formula & symmetry & system & functional & remark & result \\
\hline
Li4FeNbW2O12 & P1 & neutral O vacancy, O-rich & r2SCAN & - & ΔE$_{f}$ 3.84 eV \\
Cu3O4 & P21/c & - & r2SCAN & - & D$_{calc}$ 5.96 g/cm3 \\
SrCoF6 & C2/m & - & r²SCAN+U shifted to the HSE06 gap & - & direct absorption edge (α = 1 μm⁻¹) 3.79 eV; calculated onset–gap separation (E$_{onset}$ − E$_{gap}$) 0.13 eV; direct absorption edge (α = 10 μm⁻¹) 4.45 eV; coefficient of direct absorption for 589 nm light 0.00 per μm; maximum theoretical PV efficiency for a 0.5-micrometer-thick absorber (direct absorption only) 0.3 % \\
ReCaBa$_{2}$O$_{6}$ & P-1 & - & r²SCAN shifted to the HSE06 gap & - & calculated onset–gap separation (E$_{onset}$ − E$_{gap}$) 0.10 eV; direct absorption edge (α = 10 μm⁻¹) 1.33 eV; coefficient of direct absorption for 589 nm light 35 per μm; maximum theoretical PV efficiency for a 0.5-micrometer-thick absorber (direct absorption only) 25.7 % \\
MgCoGe2O6 & P-1 & - & r²SCAN+U & - & square root of the per-axis mean-square displacement (MSD) of Mg at 298 K 0.076 angstrom; square root of the per-axis mean-square displacement (MSD) of Co at 298 K 0.069 angstrom; square root of the per-axis mean-square displacement (MSD) of Ge at 298 K 0.062 angstrom; square root of the per-axis mean-square displacement (MSD) of O at 298 K 0.077 angstrom \\
MgHgS2 & Pmc21 & - & DD-r²SCANH & - & calculated minimum vertical band gap 2.596 eV \\
MgCdZn2Se2S2 & C2 & -2.25% biaxial strain in the (001) plane & HSE06 & without LO-TO splitting & highest optical phonon frequency at Γ 367 1/cm \\
Mg$_{4}$CdSe$_{3}$Te$_{2}$ & Cm & - & PBEsol & - & bulk modulus B 43 GPa \\
ZrHf$_{7}$O$_{16}$ & P-1 & - & r2SCAN & - & maximum polar LO phonon wavenumber 804 1/cm \\
AmS$_{2}$O$_{9}$ & P-1 & - & r²SCAN shifted to the HSE06 gap & - & zero-frequency electronic refractive index 1.77; high-frequency dielectric constant 3.12; optical constant n at 589 nm 1.83; birefringence Δn at long wavelengths 0.182; birefringence (λ = 589 nm) 0.161; Abbe no. 10 \\
orthorhombic calcium stannate & - & - & a hybrid's calculation of manganese's light (HSE06 ΔSCF on r²SCAN+U's structure, scaled to measurement) & - & emission energy E$_{em}$ of Mn²⁺ 2.044 eV \\
Ruddlesden–Popper Zr$_{2}$Ba$_{3}$O$_{7}$ & - & Ba monovacancy, on the 4e position, fractional coordinates 0, 0, 0.19 & HSE06 & - & (−/2−) CTL above the VBM 0.81 eV; (−/2−) CTL below the CBM 3.87 eV \\